First-principles data

DFT (r2SCAN) run on SrFeZr2N4 [Cmcm] (remark: metallic, and in good metals electrons carry most of the heat) finished: B/G = 1.67, longitudinal speed of sound = 7.13 km/s, transverse acoustic velocity = 4.12 km/s, average speed of sound = 4.57 km/s, Debye temperature θD = 577 K, theoretical minimum κL = 1.5 W m-1 K-1
DFT (r2SCAN) run on YRh4In3 [P4/mmm] finished: In 5p electron count per atom (filled states) = 2.0, band center ε_5p − EF of occupied In states = -3.72 eV
DFT (r2SCAN) run on Nb3S5 [P1], (0 0 1)-oriented surface, outermost layer Nb, subsurface S and S finished: WF = 4.43 eV
r2SCAN+rVV10 run on Rb4CeDy3S8 [R-3m] finished: Bader partial charge averaged over Rb sites = 0.80 e, Bader partial charge averaged over Ce sites = 1.88 e, Bader partial charge averaged over Dy sites = 1.97 e, Bader partial charge averaged over S sites = -1.37 e
DFT (r2SCAN) run on Sc4NiSb4 [P-43m] finished: net magnetic moment μ = 0.00 Bohr magnetons per atom
DFT (r2SCAN) run on SrPt3Zn2 [P6/mmm] finished: density of states at the Fermi energy including spin-orbit interaction = 0.34 per eV per atom
DFT (r2SCAN) run on YbTiSbO6 [P312] finished: VBM offset between the two spin channels = 0.12 eV, energy of the other spin channel's band edge above the conduction band minimum = 2.26 eV
MACE-MPA-0 (machine-learned potential) run on zinc blende gallium mononitride, [110] axis strained uniaxially by -2.4% finished: average volume per atom = 11.5 Å³ per atom [experiment: unstrained GaN (P63mc): volume = 11.52 Å³/atom (diffraction)]
r2SCAN+rVV10 with HSE06 band edges run on P213 RhSi(110) on F-43m CdTe(110) (remark: this method failed a lab check: a barrier's change between two metals on one substrate) finished: electron injection barrier = -0.04 eV, hole injection barrier = 1.33 eV
DFT (r2SCAN) run on Ti2GeSi [P2_1/m], single antimony impurity atom finished: ΔH_sol(Sb) = 1.25 eV, solution energy of Sb at the solubility limit = 1.25 eV, V(cell with one Sb solute) − V(pristine cell) = 8.6 Å³
r2SCAN+rVV10 with HSE06 band edges run on MgCdTe2 [Pmn2_1], indium substitutional on cadmium, in the growth limit that most favours this defect finished: defect formation energy at the valence band maximum (q = +1) = -0.96 eV, defect formation energy at the valence band maximum (q = -1) = 2.82 eV
AMSET without the carriers' screening of phonons (r2SCAN's bands fitted to HSE06's, with spin-orbit coupling) run on Cd3Te2S [Cc], temperature: 600, bands: hse06, carriers: electrons, doping: 19 finished: Seebeck coefficient calculated with AMSET at 600 K and an electron concentration of 10¹⁹ cm⁻³ = -141 uV/K, (S²σ)_max (n-type, T = 600 K, AMSET) = 3.9 μW/(cm K²), maximum n-type power factor along the best axis at 600 K (AMSET) = 4.0 μW/(cm K²), thermoelectric power factor (PF) anisotropy ratio, best/worst axis, with electron doping optimised for the best axis (AMSET, T = 600 K) = 1.0, maximum figure of merit zT under electron doping at 600 K using an assumed lattice thermal conductivity = 0.20